Simulation summary

Within PBEsol+DMFT at 600 K with a fixed double counting, paramagnetic, NaTiS2 (R-3m) (double counting: fixed, kelvin: 600) is found to have a m*/m_band (DMFT) of 1.6, a Sommerfeld parameter γ per f.u. in dynamical mean-field theory (DMFT) of 14.6 mJ/(mol K²), a maximum single-axis long-lived local moment of the paramagnetic phase from DMFT of 0.5 μ_B and a largest unscreened (instantaneous) local moment along one axis within DMFT of 1.58 μ_B. Within DFT (PBEsol), cubic LiErRh2 (Fm-3m) (compare: mixture) (remark: 4f levels left out) is found to have a DFT energy gap at the PBEsol level of 0.00 eV. Within r2SCAN+rVV10, CsUNbO6 (P21/c) is found to have a formation enthalpy of -3.04 eV atom⁻¹. Within r2SCAN+rVV10, monoclinic KClO3 is found to have a formation enthalpy of -0.87 eV atom⁻¹. Experiment gives it a formation enthalpy of -397.7 kJ/mol, or -0.8244 eV/atom (298.15 K, National Bureau of Standards evaluation of thermochemical measurements). CrB-type NbB was studied in r2SCAN meta-GGA, where its DOS near EF (about ±0.2 eV) equals 0.226 states/eV per atom, its average band velocity magnitude at EF equals 6.144 10⁵ m/s, its Drude plasma energy ħω_p averaged over directions equals 4.891 eV and its direction-averaged ρλ equals 14.26 10⁻¹⁶ Ω m². rhombohedral TiCu (R-3m) was studied in EAM (force field) (remark: doubtful: it relaxed to a cell whose proportions differ from the given one's by over 8%), where its GH equals 29.02 GPa, its Hill-averaged Young's modulus equals 78.65 GPa, its C11 equals 159.9 GPa, its C12 equals 71.05 GPa, its C13 equals 51.77 GPa and its C33 equals 147.4 GPa. Experiment gives TiCu (amorphous) a Young's modulus of 96.7 GPa (293 K). orthorhombic CsKMnFe4O9 (Cmcm) was studied in r2SCANh, where its volume equals 13.3 A^3/atom. tetragonal Tl2OsCl6 (I4/mmm) was studied in r2SCAN+rVV10, where its formation enthalpy equals -1.00 eV atom⁻¹. Within PET-MAD-S 1.6 (machine-learned potential), cubic CuAg2Sn (Fm-3m) is found to have a formation enthalpy of 0.16 eV atom⁻¹. Rh (at 15 gigapascals) was studied in DFT (PBEsol), where its volume equals 12.9 A^3/atom. Measurements on Rh (Fm-3m) at ambient pressure find a volume of 13.75 Å³/atom (diffraction). rhombohedral ZnInAlO4 (R3m) was studied in RPBE, where its volume equals 12.0 A^3/atom. Within r2SCAN+rVV10, cubic Hg2NI (Fd-3m) is found to have a maximum eigenvalue of the hole effective-mass tensor of 2.47 mₑ, a splitting between the top two valence bands at the VBM of 0.00 eV, a smallest splitting between the lowest and next conduction bands near the conduction band minimum of 2.02 eV and a minimum splitting between the top two valence bands near the VBM of 0.00 eV. Within DFT (PBEsol), ScInAl2N4 (R3m) is found to have a formation enthalpy of -1.06 eV atom⁻¹. tetragonal MnNi6Al (P4/mmm) was studied in r2SCAN meta-GGA, where its largest atom-resolved magnetic moment equals 3.53 μ_B, its Js equals 0.85 T, its Fermi-level spin polarization magnitude equals 22 % and its min(E_non-FM) − EFM equals 26 meV per magnetic atom. In the lab, Mn0.5Al0.5Ni3 (alloy, Pm-3m) shows a saturation moment per atom of 0.465 μB (Spontaneous magnetisation extrapolated to 0 K). rhombohedral Na2PtBr6 (R-3) was studied in r2SCAN+rVV10, where its theoretical density equals 4.84 g/cm3, its signed distance to the hull of all other phases (positive above) equals 6 meV atom⁻¹ and its E_coh equals 2.92 eV atom⁻¹. Within DFT-LDA, trigonal InYNAs (P3m1) is found to have a formation enthalpy of -0.85 eV atom⁻¹. Within r2SCAN+rVV10 with independent particles and HSE06's gap, where absorption reaches 1 per μm, Li11Ta3O9F4 (Cm) (remark: 0.64 eV above the gap) is found to have a threshold energy hν for an absorption coefficient of 1 per micron of 3.35 eV. Within r2SCAN+U, monoclinic KMn3O6 (Cm) is found to have a total magnetic moment per atom of 0.00 μB/atom. 4H-SiC (-0.5% uniaxial deformation along [0001]) was studied in DFT (PBEsol) (remark: without LO-TO splitting), where its highest optical phonon frequency at Γ equals 917 cm^-1. In the lab, unstrained SiC (3-layer polytype, F-43m) shows a highest zone-centre phonon of 795 cm⁻¹ (Raman). tetragonal Na5BiMo4O16 (I41/a) (temperature: 300) was studied in Boltzmann equation in r2SCAN, where its orientation-averaged phonon thermal conductivity at 300 K from r²SCAN Boltzmann transport calculations equals 1.09 W/mK, its smallest eigenvalue of the κL tensor at 300 K (r2SCAN-BTE) equals 1.06 W/mK, its κL anisotropy (max/min) at 300 K from the r²SCAN phonon BTE equals 1.08, its average frequency-normalised phonon broadening at 300 K at the r2SCAN level equals 5.2 % and its r2SCAN coherence fraction κC/(κP + κC) at 300 K equals 44 %. MgZn3O4 (Pm-3m) was studied in PET-OMAD-S (machine-learned potential), where its GH equals 86.34 GPa, its Hill-averaged Young's modulus equals 222.2 GPa, its maximum phonon frequency at Γ (simulation cell) equals 479.8 cm^-1, its enthalpy of mixing ΔH_mix from the Fm-3m end members MgO and ZnO equals -7.561 meV atom⁻¹, its νH equals 0.287 and its isotropic aggregate VP equals 6.862 km/s. Within DFT (PBEsol), zinc-blende BeS (F-43m) is found to have a PBEsol orientation-averaged coefficient of linear thermal expansion α at 300 K in the full quasiharmonic approximation of 6.3 ×10⁻⁶ K⁻¹ and a proportion of the expansion from γ > 0 modes offset by γ < 0 modes at 300 K in PBEsol of 2 %. Within r2SCAN+rVV10, HgGa2Se4 (I-42m) is found to have a volume of 25.3 A^3/atom. Within PBEsol with the coupling to phonons, orthorhombic AcTc4Ge2 (Cmmm) is found to have an electronic specific heat coefficient γ of 14.67 mJ/(mol K²).